First-principles data

Formula	Symmetry	Functional	B0 [GPa]	expt.
BaAl₂Si₂	P-3m1, no. 164	GGA-PBEsol	60	-
Ga(IO₃)₃ (gallium iodate)	P6₃, no. 173	r²SCAN	37	-
α-germanium telluride	R3m, no. 160	r2SCAN+rVV10	37	bulk modulus = 38.7 GPa (rhombohedral, ceramic, 300 K, derived from ultrasonic sound velocities)
Cs2Na2B10O17	C2/c	r²SCAN	37	-
Ta2VCr3	R-3m	r²SCAN	248	-
TaW3CN3	Pmm2	GGA-PBEsol	397	-
PtCu	P-6m2, no. 187	r²SCAN	217	-
SrBeSiO4	P4122	r²SCAN	126	-